* ZnOsSc2 (Fm-3m, #225): r2SCAN+rVV10 B_0 133 GPa
* cubic RuSi (110)/orthorhombic antiperovskite Ca3AsN (100) junction: r2SCAN+rVV10 with HSE06 band edges VBO (RuSi − Ca3AsN) 0.305 eV, CBO (RuSi − Ca3AsN) -0.629 eV
* InNi2Nb (P4/mmm, #123): DFT (PBEsol) elastic stiffness coefficient c13 113.6 GPa, elastic stiffness coefficient c33 227.3 GPa, elastic stiffness coefficient c44 45.26 GPa, orientationally averaged unscreened plasma frequency 4.296 eV, in-plane Drude plasma frequency 3.981 eV, Drude ħω_p (c-axis component) 4.866 eV
* beta-MoSi2 (P6222), -1% uniaxial strain along [11-20]: hybrid DFT (HSE06) volume 13.1 Å3/atom; vs experiment: unstrained MoSi2 (I4/mmm): volume = 13.42 Å³/atom (diffraction)
* CdSbS2Cl (Pnma, #62), O-for-Cl substitution: r2SCAN with HSE06 band edges (remark: further charges may be stable) (−/3+) charge transition level above the VBM 0.53 eV, (−/3+) charge transition level below the CBM 1.88 eV
* Cs2Bi3 (Fmmm): r2SCAN+rVV10 imaginary part of the dielectric constant due to interband transitions at 3 eV 8.1, imaginary part of the dielectric constant due to interband transitions at 5 eV 4.0
* NaScIn2F6 (R3m): DFT (r2SCAN) computed E_gap 3.53 eV
* Li3H3P2 (Pm, #6): N12 electron band mass 0.56 m_0
* Ba2ZrO3 (Immm): DFT (r2SCAN) ratio of absorption cross-section to particle volume for a small sphere suspended in water at wavelengths of 400 to 700 nm 19 μm²/μm³, ratio of absorption cross-section to particle volume for a small sphere suspended in water at wavelengths of 700 to 1350 nm 7.9 μm²/μm³
* ScO (Pmmn, #59): DFT (r2SCAN) optical dielectric constant (real part, 633 nm) -0.42, dielectric loss factor ε″ at 633 nm wavelength 5.2
* Pt3Se2S4 (P3m1, #156): r2SCAN+rVV10 volume 19.5 Å3/atom
* Heusler MnRu2Si (Fm-3m, #225): DFT (r2SCAN) shortest Ru–Mn bond length 2.55 Å, shortest Ru–Si bond length 2.55 Å
* MgSc2SiSe6 (R-3): DFT (LDA) volume 21.6 Å3/atom
* RhCo2Ta (P4/mmm, #123): DFT (r2SCAN) B_0 226 GPa
* Bi2Pb4Po2S5 (R-3m, #166): r2SCAN+rVV10 monolayer electron affinity 4.07 eV, layer thickness d (between outermost atomic centres) 20.80 Å, single-layer strain on separation from the parent crystal -0.2 %, interlayer spacing in the crystal 23.91 Å, shortest interlayer contact distance d_min 3.99 Å
* Cs6SBr4 (R-3c, #167): r2SCAN+rVV10 mean Bader charge on cesium atoms 0.80 e, mean Bader charge on sulfur atoms -1.43 e, mean Bader charge on bromine atoms -0.84 e
* Fe6N (P-31m, #162): DFT (r2SCAN) computed E_gap 0.00 eV
* In3GaSe4 (P3m1): PET-OMat-S+D3(BJ) (machine-learned potential) volume 28.1 Å3/atom
* Au8Zn (Immm): DFT (r2SCAN) intensity reflection coefficient at 450 nm 38 %, intensity reflection coefficient at 550 nm 71 %, intensity reflection coefficient at 633 nm 89 %, intensity reflection coefficient at 650 nm 89 %
* Ba2CaMgCd2Sb2As2 (Cm): DFT (r2SCAN) computed direct band gap 0.899 eV
* RuLi2O3 (C2/m, #12): PBEsol+DMFT maximum PM-phase persistent d-shell moment 0.830 Bohr magnetons, max. instantaneous d moment 1.731 Bohr magnetons, quasiparticle mass renormalisation 1.889
* Rh3Ni3S8 (R-3m, #166): DFT (r2SCAN) largest magnetic moment from the spin density integrated over an atomic sphere 0.60 Bohr magnetons
* NpRbF6 (R-3, #148): DFT (r2SCAN) magnetic moment on the neptunium atom 1.77 Bohr magnetons
* Ru2BaO6 (P-31m, #162): DFT (r2SCAN) energy above the convex hull 0.0 meV atom⁻¹, E_coh 5.19 eV atom⁻¹, crystal density 5.38 g/cc
* UMn2 (Fd-3m), (110) surface, ending in half a plane of Mn over UMn: DFT (r2SCAN) perpendicular relaxation of the outermost manganese atoms away from the slab's central plane 0.05 Å
* Ca4P6N12S (I-43m, #217), conduction electrons: r2SCAN + spin-orbit coupling (S²σ/τ)_max at T = 300 K 4.7 ×10¹⁰ W/(m K² s), (S²σ/τ)_max at T = 600 K 13 ×10¹⁰ W/(m K² s), (S²σ/τ)_max at T = 900 K 22 ×10¹⁰ W/(m K² s)
* ScRuRhGa (Pmmm): DFT (r2SCAN) shortest Ru–Ga bond length 2.67 Å, shortest Sc–Rh bond length 2.67 Å
* Ag4Rh (I4/m, #87), uniaxial [001] strain of -1.2%: DFT (r2SCAN) min. optical phonon freq. at Γ (imag. as negative) 106.2 cm^-1
* BiAuRbCs (Ama2, #40): PET-OMAD-S (machine-learned potential) (remark: without LO-TO splitting) top zone-centre optical mode 151 cm^-1
* V2AlScO6 (P1, #1): r2SCAN+U (remark: without LO-TO splitting) top zone-centre optical mode 674 cm^-1
* MnAgBrCl6 (C2, #5): r2SCAN+U+rVV10 mean Bader charge on silver atoms 0.85 e, mean Bader charge on manganese atoms 1.59 e, mean Bader charge on bromine atoms 0.22 e, mean Bader charge on chlorine atoms -0.44 e
* BaSbO4B (Pnma, #62), antisite Sb on the Ba sublattice: hybrid DFT (HSE06) (3−/+) charge transition level above the VBM 3.02 eV, (3−/+) charge transition level below the CBM 1.81 eV